| Compound | Space group | System | Functional | Remark | Result | experiment |
|---|---|---|---|---|---|---|
| K₄NpPu₃O₁₂ | C2/m | - | r2SCAN+U | - | magnetic moment 0.00 μB per atom | - |
| TcRu₃O | P3̄m1 | - | DFT-r2SCAN | - | magnetic moment 0.00 μB per atom | - |
| LaIrPd₂Al₄ | R3̄m | - | DFT-r2SCAN | - | permittivity at 633 nm (ε1) -1.8; permittivity at 633 nm (ε2) 13 | - |
| Rh5SnAs | P4/mmm | - | DFT-HSE06 | - | theoretical band gap 0.00 eV | - |
| ordered Mg₀.₂₅Zn₀.₇₅O | Cmmm | V(O)× (next to 1 Mg and 5 Zn), 32-atom cell | DFT-PBEsol | - | theoretical widest gap near the Fermi level 1.335 eV; theoretical gap between filled and empty levels 1.335 eV | Mg0.25Zn0.75O (alloy, P63mc): band gap = 3.83 eV (film, optical absorption) |
| Y₄SiAs₂Se | I4̄m2 | Sb(Se), 1 in 8 | DFT-r2SCAN | - | lattice constant a 5.833 Å; lattice constant c 11.68 Å; mean distance from the doped site to its 6 nearest neighbours 2.975 Å; change in volume per atom 0.806 % | - |
| BaSrCeBiO₆ | P1̄ | - | DFT-r2SCAN | - | quadrupole coupling size (Sr) 52.0 MHz; highest NQR line (Sr) 8.61 MHz | - |
| Mg₂Sc₂Pd₃Pt₉ | Cm | Cm order with 42% unlike pairs | r2SCAN+SOC | doubtful: it includes the strain energy of another functional's geometry | formation energy -0.80 eV per atom | - |
| Nb₆BiSb | Pm3̄ | 121Sb Mössbauer parameters | DFT-r2SCAN | - | isomer shift against InSb (Sb) 3.27 mm/s; quadrupole coupling (Sb) 0.00 mm/s | - |
| Ti₅P₃O | P6₃/mcm | - | DFT-r2SCAN | - | electrons per atom (filled shells, Ti 3d) 3.0; band centre from the Fermi level (filled shells, Ti 3d) -2.50 eV; electrons per atom (filled shells, P 3p) 3.8; band centre from the Fermi level (filled shells, P 3p) -4.69 eV; electrons per atom (filled shells, O 2p) 4.9; band centre from the Fermi level (filled shells, O 2p) -6.93 eV | - |
| La₄PdAu | P4/mcc | - | DFT-r2SCAN | - | mean Bader basin volume (La) 30.4 Å³; mean Bader basin volume (Pd) 28.7 Å³; mean Bader basin volume (Au) 31.4 Å³ | - |
| Zr₂Cu | I4/mcm | - | DFT-r2SCAN | - | plasma frequency 3.64 eV; rms Fermi velocity 2.66 ×10⁵ m/s; resistivity times mean free path 10.9 ×10⁻¹⁶ Ω m²; lowest plasma frequency 3.58 eV; highest plasma frequency 3.76 eV; resistivity times mean free path along best axis 10.6 ×10⁻¹⁶ Ω m² | - |